Calculated properties

## hexagonal Pr4Pt3Te (P6_3/mmc)
Meep, on r²SCAN+rVV10 results
wire-grid polarizer extinction ratio at 365 nm: 37.5 dB
wire-grid polarizer transmittance at 365 nm: 63 %

## CaCuSi4O10 (P4/ncc)
r²SCAN results
m*_DOS (electrons): 19 m_0
effective conduction band density of states (300 K): 2e+21 cm⁻³
energy separation to the next conduction band of the same spin: 0.00 eV
E_CBM(opposite spin) − E_CBM: 2.08 eV
effective mass of holes: 19 m_0
m*_DOS,h: 9.2 m_0

## Zn–Mg–O glass (35.5 at.% Zn, 14.5 at.% Mg and 50 at.% O)
r²SCAN+rVV10 results
remark: a learned potential made the glass
mass per unit volume: 4.749 g/cm3
Young's modulus: 91.338 GPa
mean cation coordination number: 4.123
bond length (mean): 1.983 Å
formation energy: -1.885 eV per atom

## tetragonal Pb3ZnS4 (P4/mmm)
PET-MAD-S 1.6 (machine-learned potential) results
elastic stiffness c44: 12.33 GPa
Voigt-Reuss-Hill Poisson ratio ν_VRH: 0.304
aggregate compressional wave velocity VP: 3.492 km/s
transverse elastic wave velocity in the polycrystal: 1.852 km/s
ΘD (elastic): 211.4 K

## monoclinic RbAg3Se2 (C2/m)
r²SCAN results
mean Bader charge on rubidium atoms: 0.81 e
mean Bader charge on silver atoms: 0.24 e
mean Bader charge on selenium atoms: -0.76 e

## monoclinic Cs3KAu2AsP (Pm), -2% biaxial strain in the (001) plane
r²SCAN results
remark: doubtful
static relative permittivity: 12.3

## Ba2SnOF6 (Cc), at 300 K
r²SCAN results
wavenumber below which modes carry 50% of the heat in a polycrystal with 100 nm grains: 45 cm⁻¹
wavenumber below which modes carry 90% of the heat in a polycrystal with 100 nm grains: 286 cm⁻¹

## orthorhombic Y2CoGe (Amm2)
r²SCAN results
imaginary part of the dielectric constant due to interband transitions at 0.5 eV: 27
imaginary part of the dielectric constant due to interband transitions at 0.75 eV: 25
imaginary part of the dielectric constant due to interband transitions at 1 eV: 29
imaginary part of the dielectric constant due to interband transitions at 1.25 eV: 22
imaginary part of the dielectric constant due to interband transitions at 1.5 eV: 22
imaginary part of the dielectric constant due to interband transitions at 2 eV: 17

## tetragonal NaYTe4O10 (P4_2/nbc)
r²SCAN+D3 results
atomic volume: 16.6 Å^3/atom
expt.: volume = 16.82 Å³/atom (298 K, diffraction)

## Pnma NdGaO3(110) covered by P3_221 SiO2(10-10)
r²SCAN+rVV10 results
shortest film–substrate distance: 1.65 Å

## cubic Ti3Ga2N (P4_132)
r²SCAN results
density of states at the Fermi energy: 0.62 per eV per atom

## monoclinic CsAcCoO4 (P2_1/m)
r²SCAN+U results
distance to the convex hull: 74 meV per atom
crystal density: 5.65 g/cm3
ΔEf with SOC: -2.115 eV per atom

## orthorhombic Co2Te (Cmcm)
r²SCAN+rVV10 results
elastic tensor component C44: 24.5 GPa
elastic tensor component C55: 50.3 GPa
elastic tensor component C66: 22.3 GPa

## rhombohedral Ag7RhF12 (R-3)
r²SCAN results
atomic volume: 14.9 Å^3/atom

## MgMnS2 (R3m)
r²SCAN results
distance to the convex hull: 27 meV per atom
E_coh: 4.08 eV per atom
crystal density: 2.69 g/cm3

## monoclinic Cs2SnTe2Se (C2/m)
r²SCAN+rVV10 results
elastic tensor component C46: -0.2 GPa